Formula  Symmetry  System  Functional  Remark  Result  lab value
Y$_{3}$FeTe  P2$_{1}$/m, #11  -  r2SCAN+rVV10  -  avg. Bader charge (Y) 1.17 e; avg. Bader charge (Fe) -1.73 e; avg. Bader charge (Te) -1.72 e  -
NH4BePO4  Pna21  -  DFT (r2SCAN)  -  n$_{a}$ 1.584; n$_{b}$ 1.563; refractive index for light polarized along the c axis 1.568  -
CsLiPb$_{2}$Cl$_{6}$  P1, #1  -  r2SCAN+rVV10  -  formation energy -1.7 eV per atom  -
CdZnO2  Cm  Cu substituting for Cd (site 2 of 2), 25% Cu  DFT (PBEsol)  -  theoretical energy gap between occupied and unoccupied states 0.000 eV  -
PbCl2-type BaBrCl  Pnma  -  r2SCAN+rVV10  -  average volume of barium atoms by Bader partitioning 26.1 Å³; average volume of bromine atoms by Bader partitioning 37.5 Å³; average volume of chlorine atoms by Bader partitioning 28.9 Å³  -
Ba$_{2}$SnTe$_{2}$S$_{2}$  P2$_{1}$/m, #11  -  r2SCAN+rVV10  -  slope of E$_{g}$ versus pressure -125 meV/GPa; theoretical V(dE_g/dV) 3.80 eV; K 30.5 GPa  -
(NH4)2VF5  Pnma  -  r2SCAN+U+rVV10  -  convex hull distance ΔE$_{hull}$ 0.0 meV/atom; volumetric mass density 2.36 g/cc  -
SbSiTe3  R-3  electrons  HSE06+SOC  -  S at carrier concentration 1e+18 cm⁻³ and T = 300 K -268 μV K⁻¹; S at carrier concentration 1e+19 cm⁻³ and T = 300 K -111 μV K⁻¹; S at carrier concentration 1e+20 cm⁻³ and T = 300 K -67 μV K⁻¹; S at carrier concentration 1e+21 cm⁻³ and T = 300 K -42 μV K⁻¹  -
inverse perovskite Sr$_{3}$PbO  -  -  r2SCAN+rVV10  -  bulk modulus B 49 GPa  -
Sc$_{2}$Mo$_{4}$Al$_{3}$C$_{3}$  Cmcm, #63  -  DFT (r2SCAN)  -  avg. Bader charge (Sc) 1.59 e; avg. Bader charge (Mo) 0.35 e; avg. Bader charge (Al) 0.06 e; avg. Bader charge (C) -1.59 e  -
(100)-oriented half-Heusler YPtSb surface  -  YSb termination above Pt, from the bulk band edges  hybrid DFT (HSE06)  -  conduction band minimum below the vacuum level 2.5 eV  -
Ta$_{2}$W$_{3}$  I4/mmm, #139  -  DFT (PBEsol)  -  elastic stiffness c33 445.1 GPa; elastic stiffness c44 104.4 GPa; Voigt-Reuss-Hill Poisson ratio ν$_{VRH}$ 0.319; polycrystalline longitudinal sound velocity 4.802 km s⁻¹; polycrystalline shear wave velocity 2.475 km s⁻¹; θ$_{D}$^el 325.2 K  Ta0.40W0.60 (alloy, A2 (bcc), Im-3m): Debye temperature 317 K (calorimetric, low-temperature limit)
V$_{3}$Si/Cd$_{2}$SeTe(001) Schottky junction  -  -  r2SCAN with HSE06 band edges  this method failed a lab check: a barrier's change between two contacts on one III–V crystal; this method failed a lab check: a barrier's change between two nitrides or other such compounds on Si or Ge  Schottky barrier height for electrons -0.141 eV; Schottky barrier height for holes 1.24 eV  -
Y$_{3}$Co$_{13}$B$_{2}$  P6/mmm, #191  -  r2SCAN+DMFT at 600 K with a fixed double counting  -  DMFT luminous transmittance of a 10 nm thick metallic film 24 %; theoretical paramagnetic-state gap in the dynamical mean-field theory calculation of optical properties 0.0 eV; DMFT optical spectral weight below 0.5 eV relative to band theory 87 %; optical absorption coefficient α at λ = 5000 nm (DMFT) 32.5 per μm; 5000 nm optical reflectivity within DMFT 86 %; DMFT solar absorptance of a flat surface 36 %  -
CaVF$_{6}$  P$\bar{1}$, #2  -  r2SCAN+U  -  nearest-neighbour bond length d(V–F) 1.84 Å; nearest-neighbour bond length d(Ca–F) 2.24 Å  -
Co2PdBr6  C2/c  -  r2SCAN+U+rVV10  -  number of 3d electrons per cobalt atom in filled states 7.3; band center ε_3d − E$_{VBM}$ of occupied Co states -4.13 eV; number of 4d electrons per palladium atom in filled states 8.9; band center ε_4d − E$_{VBM}$ of occupied Pd states -1.90 eV; number of 4p electrons per bromine atom in filled states 5.4; band center ε_4p − E$_{VBM}$ of occupied Br states -2.68 eV  -
FePtO$_{2}$  R$\bar{3}$m, #166  -  r2SCAN+U  -  11 component of the elastic stiffness tensor in Voigt notation 262 GPa; 12 component of the elastic stiffness tensor in Voigt notation 121 GPa; 13 component of the elastic stiffness tensor in Voigt notation 137 GPa; 33 component of the elastic stiffness tensor in Voigt notation 611 GPa; 44 component of the elastic stiffness tensor in Voigt notation 56.7 GPa; 14 component of the elastic stiffness tensor in Voigt notation -5.2 GPa  -
B1 ZnO  -  under uniaxial strain of -1% in the [111] direction  r2SCAN+D4  -  min. optical phonon freq. at Γ (imag. as negative) 248.8 cm-1; direction-averaged optical dielectric constant 4.731; long-wavelength index of refraction (isotropic average) 2.175; birefringence (n$_{e}$ − n$_{o}$) -0.010  unstrained ZnO (hexagonal, P63mc): size of the birefringence 0.016 (at 589 nm); unstrained ZnO (wurtzite, P63mc): electronic permittivity 3.75; unstrained ZnO (zincite, P63mc): refractive index 2.008 (at 589 nm)
Ba$_{4}$Mn$_{3}$O$_{10}$  Cmce, #64  -  r2SCAN+U and HSE06  -  static ε$_{r}$ 19  -
CuAl$_{2}$  Cmcm, #63  -  r2SCAN+SOC  -  V/N 14 Å3/atom  CuAl2 (I4/mcm): volume 14.96 Å³/atom (diffraction)
Na$_{3}$BN$_{2}$  P2$_{1}$/c, #14  -  DFT (r2SCAN)  -  bulk modulus B 51 GPa  -
Sr$_{3}$Ni$_{2}$H$_{9}$  P$\bar{3}$m1, #164  -  DFT (r2SCAN)  -  largest atomic magnetic moment 0.62 Bohr magnetons; magnetization 0.00 T; magnitude of the spin polarization at the Fermi level 0.00 %; magnetic energy difference ΔE = E$_{other}$ − E$_{FM}$ (lowest-energy other order) -24 meV per magnetic atom  -
K2MnSe2  Ibam  -  DFT (r2SCAN)  -  bulk modulus B 24 GPa  -
BaRuO$_{4}$F  P$\bar{1}$, #2  -  DFT (r2SCAN)  -  modulus of the ruthenium nuclear quadrupole coupling e²Qq/h 105 MHz; highest NQR transition frequency for Ru 31.1 MHz; zz component of the F electric-field-gradient tensor in its principal axis system -1.09 ×10²¹ V/m²; asymmetry parameter η of the F EFG tensor 0.15  -
HgFe$_{2}$Br$_{8}$  C2/m, #12  -  r2SCAN+U+rVV10  -  valence-band separation E$_{v1}$ − E$_{v2}$ within the VBM spin channel 0.01 eV  -
La$_{6}$IrO$_{12}$  R$\bar{3}$, #148  under uniaxial strain of +0.8% in the [0001] direction  hybrid DFT (HSE06)  -  min. optical phonon freq. at Γ (imag. as negative) 83.54 cm-1  -
RbPbCl$_{3}$  I4mm, #107  -  r2SCAN+rVV10  -  magnetic moment per atom 0.0 μ_B/atom  -
hexagonal Cd(0001)/orthorhombic Ta$_{3}$N$_{5}$(001) interface  -  -  r2SCAN+rVV10  -  minimum distance across the interface d$_{min}$ 2.39 Å; interface dipole potential step ΔV 0.262 eV  -
SrCa2Pd7Pt2  R-3m  -  DFT (r2SCAN)  -  d$_{NN}$(Pd–Pd) 2.68 Å; nearest-neighbour bond length d(Pd–Pt) 2.69 Å; nearest-neighbour bond length d(Ca–Pd) 3.09 Å; nearest-neighbour bond length d(Sr–Pt) 3.14 Å  -
a-Si$_{15.8}$La$_{13}$Sc$_{10.7}$O$_{47.2}$N$_{13.3}$  -  -  hybrid DFT (HSE06)  a learned potential made the glass  theoretical bandgap energy with band tails included 4.503 eV  -
CsYCdSe$_{3}$  Cmcm, #63  Y vacancy, at the chemical potential limit most favorable to the defect  r2SCAN+rVV10 with HSE06 band edges  further charges may be stable  formation energy at the VBM for charge state +1 1.50 eV; formation energy at the VBM for charge state 0 2.40 eV; formation energy at the VBM for charge state -1 3.04 eV; formation energy at the VBM for charge state -2 4.11 eV; formation energy at the VBM for charge state -3 5.67 eV  -
HfSi4C4Sn  Cm  -  DFT (r2SCAN)  -  shortest center-to-vertex distance in the Si coordination polyhedron 1.842 Å; largest Si–ligand distance in the first coordination shell 1.938 Å  -